DFT results

Cs2HgSnTe4 [I-42m, tetragonal], temperature: 300 | Boltzmann equation in r²SCAN+rVV10 | average κ_lat (r2SCAN+vdW, 300 K): 0.63 W/mK | lattice contribution to the thermal conductivity along the least conducting axis at 300 K, calculated by solving the BTE with the r²SCAN functional: 0.50 W/mK | ratio of maximum to minimum directional lattice thermal conductivity at 300 K from the Boltzmann transport equation with the r2SCAN functional: 1.80 | ⟨Γ/ω⟩ (phonon BTE, r2SCAN, 300 K): 4.06 % | off-diagonal share of the lattice thermal conductivity at 300 K from r2SCAN Boltzmann transport: 10.58 %
In4Al3Sb7 [R3m, rhombohedral], R3m order with 43% unlike pairs | HLE16 | calculated electronic band gap: 0.28 eV
BiSb7Te12 [C2/m, monoclinic], (001) surface | r²SCAN+rVV10 | surface ionisation energy: 5.19 eV
Ra(N3)F [P4/nmm, tetragonal] | DFT-HSE06 | ΔE_f: -1.20 eV atom⁻¹
KEuPSe4 [P21/m, monoclinic] | DFT (LDA) | spin magnetic moment of Eu: 6.71 μB
Ca3YbLu2Nb2O12 [P1] | DFT-r2SCAN | ΔE_f: -3.40 eV atom⁻¹
gamma-magnesium orthogermanate, +3.6% uniaxial strain along [001] | DFT-r2SCAN | mean atomic volume: 10.2 Å^3/atom [expt.: unstrained Mg2GeO4 (Fd-3m): volume = 10.01 Å³/atom (diffraction)]
Zn2O(SO4) [C2/m], (100) surface, ending in 2 O over Zn, from the bulk band edges | DFT-HSE06 | surface electron affinity (EA): 2.98 eV
WSTe/BiTeI vdW heterojunction | HSE06 with r²SCAN's spin-orbit shift (remark: unreliable, as it has next to no gap) | calculated E_g(BiTeI): 1.17 eV | calculated E_g(WSTe): 1.65 eV
TiTaS4 [C2/m, monoclinic] | r²SCAN+rVV10 | electric field gradient V_zz at Ti: -2.87 ×10²¹ V/m² | asymmetry parameter η of the Ti EFG tensor: 0.24 | Ti NQCC (absolute value): 17.2 MHz | Ti NQR frequency ν_NQR (highest line): 3.65 MHz | electric field gradient V_zz at Ta: -13.6 ×10²¹ V/m² | asymmetry parameter η of the Ta EFG tensor: 0.33
BaCuSeF [P4/nmm], holes | r²SCAN+SOC | Seebeck coefficient at 900 K and a carrier concentration of 1e+18 cm⁻³: 719 μV/K | Seebeck coefficient at 900 K and a carrier concentration of 1e+19 cm⁻³: 521 μV/K | Seebeck coefficient at 900 K and a carrier concentration of 1e+20 cm⁻³: 324 μV/K | Seebeck coefficient at 900 K and a carrier concentration of 1e+21 cm⁻³: 136 μV/K
KNaRu2O6 [C2/c, monoclinic] | r²SCAN+D3(BJ) (remark: not the ground state) | largest atomic spin magnetic moment: 0.482 μB
Hf2Ti2CN2 [Imm2] | r²SCAN+SOC | ΔE_f: -1.41 eV atom⁻¹
InAl3Sb3As [P3m1, trigonal] | PET-OMat-S (machine-learned potential) | bulk modulus B: 48 GPa
AgLa2Y [I-4m2, tetragonal] | DFT-PBEsol | ΔE_f: 0.03 eV atom⁻¹
Na2Ti3Cl8 [C2/m, monoclinic], at 300 K | r²SCAN+U | 50% thermal conductivity accumulation frequency: 44 cm-1 | 90% thermal conductivity accumulation frequency: 120 cm-1
YSc2S2 [R-3m, rhombohedral] | DFT-r2SCAN | shortest Sc–S distance: 2.60 Å | shortest Y–S distance: 2.73 Å
BaHgSnS4 [Ama2, orthorhombic], Nb_Sn defect, 1 in 4 | DFT-PBEsol (remark: doubtful: the moment doesn't fit the electron count, so bands are partly filled on this k-mesh) | total magnetic moment per cell: 0.646 μB | largest atomic spin magnetic moment: 0.226 μB
BeTe (110) covered by ZnSnP2 (110) | r²SCAN+rVV10 with dielectric-dependent hybrid r²SCAN band edges (remark: not checked against measurements) | valence band lineup (ZnSnP2 measured from BeTe): 0.03 eV | conduction band lineup (ZnSnP2 measured from BeTe): -0.91 eV
Sr2CaGaO [P4/mmm, tetragonal] | r²SCAN+rVV10 | mean atomic volume: 24.9 Å^3/atom
Ni3Pt4Zn [I4/mmm, tetragonal] | DFT-r2SCAN | interband part of Im ε(ω) at a photon energy of 3 eV: 13 | interband part of Im ε(ω) at a photon energy of 5 eV: 5.5
Ca2MnIr4Ga3 [P-4m2] | DFT-r2SCAN | electric field gradient V_zz at Ca: -0.11 ×10²¹ V/m² | asymmetry parameter η of the Ca EFG tensor: 0.78 | Ca NQCC (absolute value): 0.106 MHz | Ca NQR frequency ν_NQR (highest line): 0.021 MHz | asymmetry parameter η of the Mn EFG tensor: 0.00
BaAg2Hg2O4 [P4/nbm, tetragonal] | DFT-r2SCAN | single-axis rms displacement u_rms (Ag, 0 K): 0.049 Å | single-axis rms displacement u_rms (Ba, 0 K): 0.040 Å | single-axis rms displacement u_rms (Hg, 0 K): 0.036 Å | single-axis rms displacement u_rms (O, 0 K): 0.064 Å
K2Al2O3F2 [C2/m] | DFT-HSE06 | cell length a: 11.29 Å | unit-cell parameter b: 8.197 Å | unit-cell parameter c: 6.150 Å | β angle of the conventional unit cell: 91.64 deg [expt.: a = 11.217, b = 8.164, c = 6.123 Å (cell quoted from ICSD 421736, on the paper's own axes)]
Na2Mn3Cl8 [R-3m] | r²SCAN+U | sodium phonon band centre: 139 cm-1 | manganese phonon band centre: 148 cm-1 | chlorine phonon band centre: 161 cm-1
La3BiO6 [Ia-3, cubic] | DFT-HSE06 | mean atomic volume: 18.0 Å^3/atom
Nb3AuN [Cmcm, orthorhombic] | DFT-r2SCAN | average QTAIM charge of Nb: 1.14 e | average QTAIM charge of Au: -1.61 e | average QTAIM charge of N: -1.80 e
IrC6N6H3 [P-31m, trigonal] | HSE06+BSE | energy of the lowest optically active exciton: 5.759 eV | BSE refractive index at 589 nm: 1.787
baddeleyite (zirconia), Si_Zr-O_i pair | DFT-HSE06 (remark: the host may rearrange around Si_Zr–O_i(+2)) | E_bind (> 0 is attractive) for Fermi level at the host's own trapped hole's level: 0.44 eV
Y2ZrP3 [I4/mmm, tetragonal] | MACE-MPA-0 (machine-learned potential) | elastic stiffness constant C44: 57.26 GPa | Poisson's ratio (Voigt–Reuss–Hill average): 0.214 | polycrystalline P-wave velocity: 6.543 km/s | aggregate shear-wave velocity V_S: 3.948 km/s | Debye characteristic temperature from elastic data: 469.8 K
Li3Y2USe6 [C2/m, monoclinic] | DFT-r2SCAN | ΔE_f: -1.83 eV atom⁻¹
CoGa4 [R-3m, rhombohedral], (0001) surface, terminated by Ga over Ga and Co | DFT-r2SCAN | mean of the two principal surface stresses (tension positive): -0.3 N/m